Calculated properties

Crystal  Symmetry  Functional  Remark  Enthalpy of formation [eV atom⁻¹]  experiment
Au₅Zn₄  Immm, No. 71  r2SCAN  -  -0.17  -
SrCu₄P₂  R3̄m, No. 166  r2SCAN  -  -0.47  -
Ba5Sn2As  I4/mcm  r2SCAN  -  -0.88  -
BaWO₄  Cmcm, No. 63  LDA  doubtful: it includes the strain energy of another functional's geometry  -2.90  BaWO4 (I41/a): formation enthalpy -1703 kJ/mol, or -2.942 eV/atom (298 K)
Y₅AuTe₄  I4/m, No. 87  r²SCAN+rVV10  -  -1.46  -
BaRh₂Al₃  Cmcm, No. 63  r2SCAN  -  -0.80  -
Dy2O2S  P63/mmc  r2SCAN  -  -3.55  Dy2O2S (P-3m1): formation enthalpy -1762 kJ/mol (powder, average of compiled experimental values)
W₄Fe₂Ge  Cmmm, No. 65  r2SCAN  -  0.11  -